Simulation summary

orthorhombic In3GaP2As2 (Amm2, #38), +1.12% shear deformation between [100] and [010] by DFT-LDA (remark: doubtful: the gap is so narrow that the bands may be crossed or inverted) -> calculated Eg (direct) 0.067 eV
InNbO4 (P2/c), +1.5% uniaxial strain along [010] by evGW@r2SCAN -> calculated Eg (direct) 5.508 eV, median optical transition energy 9.576 eV
rhombohedral Bi2Se2Te (R3m, #160) by HLE17 -> calculated Eg (direct) 0.864 eV [expt.: Bi2Se2Te (alloy, R-3m): band gap 0.25 eV (ARPES at 10-80 K)]
triclinic C7H5N3S6 (P-1, #2) by M06-2X -> calculated Eg (direct) 3.731 eV
C11H15CuCl2N2O2 (P1) by GW (G0W0@r2SCAN) -> calculated Eg (direct) 2.633 eV
Pb3GeSe4 (R-3m) by GGA-PBEsol (remark: doubtful: the gap is so narrow that the bands may be crossed or inverted) -> calculated Eg (direct) 0.048 eV
C4Cl3CoO4Pb (R3) by HSE06+D3 -> calculated Eg (direct) 3.548 eV
rhombohedral Cd2Pb2SeTe3 (R3m, #160) by GW (G0W0@r2SCAN) -> calculated Eg (direct) 1.655 eV